r2SCAN predicts that IrZn3 (P63/mmc) has a field gradient Vzz (Zn) of 3.12 ×10²¹ V/m², a field gradient's asymmetry (Zn) of 0.56, a quadrupole coupling size (Zn) of 9.21 MHz and a highest NQR line (Zn) of 2.62 MHz.

r2SCAN predicts that a-Fe70Co6B24 (at.%) (remark: a learned potential made the glass; this method failed its lab check) has a vibrational thermal conductivity at 300 K of 0.92 W/(m K).

r2SCAN predicts that Sc3Rh7As4 (C2/m) has a reflectance (450 nm) of 50 %, a reflectance (550 nm) of 54 %, a reflectance (633 nm) of 54 % and a reflectance (650 nm) of 54 %.

r2SCAN+rVV10 predicts that CuMnIn4Se8 (R3m) has a net moment of 0.29 μB per atom.

r2SCAN gives BaPdAl9 (P63/mmc) an absorption of a small sphere in water (400 to 700 nm) of 8.4 μm²/μm³ and an absorption of a small sphere in water (700 to 1350 nm) of 2.9 μm²/μm³.

r2SCAN gives Gd2MoO5 (C2/m) an energy of formation of -3.17 eV per atom.

r2SCAN gives CdNSe3 (R-3) (remark: doubtful: it includes the strain energy of another functional's geometry) an energy of formation of 0.22 eV per atom.

PET-OMat-S (machine-learned potential) predicts that LuAl2Si2 (P-3m1) has a lowest optical phonon at the zone centre (negative if imaginary) of 144.6 cm⁻¹.

r2SCAN gives CoNiRh (Imm2) a site moments (Co) of 2.15 μB, a site moments (Ni) of 0.88 μB and a site moments (Rh) of 0.89 μB.

r2SCAN gives the (001) surface of La3Zn2 (I4/mmm) (remark: on (001), next to La) a barrier to splitting gaseous CH4 in r2SCAN of 0.85 eV and a transition-state energy for splitting CH4 in r2SCAN of 0.85 eV.

r2SCAN predicts that HfZrRh6 (P4/mmm) (lattice parameters set to HfNbRh6 values) has a density of states within about 0.2 eV of the Fermi level of 0.754 states/eV per atom.

r2SCAN+rVV10 predicts that CaGa2Te4 (I422) has a bulk over shear modulus of 1.86, a longitudinal sound speed of 3.20 km/s, a transverse sound speed of 1.79 km/s, a mean sound speed of 2.00 km/s, a Debye temperature of 189 K and a minimum lattice thermal conductivity of 0.38 W/(m K).

r2SCAN gives TiFeIrGa (F-43m) (calculated at 300 K) a frequency below which heat is carried (50%) of 87 cm-1 and a frequency below which heat is carried (90%) of 190 cm-1.

r2SCAN+rVV10 predicts that Cs2Ca2US6 (C2/m) has an electron density of states mass of 32 m_e, an effective density of conduction states at 300 K of 4.6e+21 per cm³, a distance to the next conduction band of 0.30 eV, a hole mass of 2.4 m_e, a hole density of states mass of 3.3 m_e and an effective density of valence states at 300 K of 1.5e+20 per cm³.

r2SCAN predicts that Y5MgIn4 (P4/mmm) has an energy of formation of -0.52 eV per atom.

r2SCAN gives Y3Sc2S7 (Cm) a plasma frequency of 2.09 eV, a rms Fermi velocity of 5.31 ×10⁵ m/s, a resistivity times mean free path of 61.5 ×10⁻¹⁶ Ω m², a lowest plasma frequency of 0.79 eV, a highest plasma frequency of 3.23 eV and a resistivity times mean free path along best axis of 26.7 ×10⁻¹⁶ Ω m².

r2SCAN predicts that Ag6SiO4(SO4) (I41/amd) has a volume of 13.6 Å³ per atom. In the lab, Ag6SiO4(SO4) (I41/amd) shows a volume of 13.75 Å³/atom (diffraction).

r2SCAN predicts that perovskite CaTcO3 has a rms displacement at 298 K (Ca, a) of 0.077 Å, a rms displacement at 298 K (Ca, b) of 0.083 Å, a rms displacement at 298 K (Ca, c) of 0.080 Å, a rms displacement at 298 K (Tc, a) of 0.050 Å, a rms displacement at 298 K (Tc, b) of 0.051 Å and a rms displacement at 298 K (Tc, c) of 0.052 Å.

r2SCAN+rVV10 gives a neutral Ag vacancy in Ag2SnSeS2 (Cmc21) (Ag-rich) a defect formation energy of 0.80 eV.

r2SCAN predicts that Mn5B3 (I4/mcm) has a shear modulus of 168 GPa and a Young's modulus of 389 GPa.

r2SCAN shifted to the HSE06 gap predicts that Nd2ThPN5 (I4/mcm) (remark: 4f levels left out) has a calculated onset above band gap of 0.21 eV, an onset of direct absorption at 10 per μm of 3.27 eV, a direct absorption at 589 nm of 0.00 per μm and an efficiency of an ideal solar cell 0.5 μm thick by direct absorption of 12.1 %.

r2SCAN gives ceria (CeO2) (Fm-3m) (calculated at 300 K) a median free path (heat carriers) of 9.2 nm, a median speed (heat carriers) of 3.8 km/s and a median lifetime (heat carriers) of 3.5 ps.

r2SCAN gives Sb2AlNAs2 (P-3m1) a density of states within about 0.2 eV of the Fermi level of 0.220 states/eV per atom.

r2SCAN with HSE06 band edges gives Cl on F's site in AlF3 (Cmcm) (site 16h at 0.18 0.11 0.53, in the growth that favours it most) a formation energy with Fermi level in mid gap of 0.86 eV.

r2SCAN gives BaBi6O4(AsO4)4 (P-1) a bulk over shear modulus of 1.80, a longitudinal sound speed of 3.62 km/s, a transverse sound speed of 2.04 km/s, a mean sound speed of 2.27 km/s, a Debye temperature of 274 K and a minimum lattice thermal conductivity of 0.71 W/(m K).

r2SCAN+U predicts that Sr2AlMoO6(110) surface (I4/mmm) (outermost layer a half layer of Sr2O2, subsurface AlMoO4 and Sr2O2) has a moment within spheres of topmost atoms (Mo) of 0.46 μB.

r2SCAN predicts that the (100) surface of Mn3CoNi2 (C2/m) has a surface energy of 1.75 J/m².

r2SCAN gives AgAlCr4Se8 (F-43m) a site moments (Ag) of -0.04 μB and a site moments (Cr) of 2.93 μB.

r2SCAN predicts that AgMgF3 (Pnma) has an energy above hull of 0.0 meV/atom, a cohesive energy of 4.22 eV/atom and a density of 5.28 g/cm³.

r2SCAN+rVV10 predicts that AuI (001) (P42/ncm) with an Al (100) (Fm-3m) overlayer (remark: this method failed a lab check: work of separation) has a work of separation of 0.277 J/m².

r2SCAN shifted to the HSE06 gap gives AgBi2SbO6 (R3) a refractive index at long wavelengths of 2.27, an electronic permittivity of 5.14, a refractive index at 589 nm of 2.36, a birefringence at long wavelengths of 0.044, a birefringence at 589 nm of 0.056 and a Abbe number of 19.

r2SCAN+U gives Fr2RbPuCl6 (Fm-3m) an energy above hull of 10 meV/atom and a density of 4.18 g/cm³.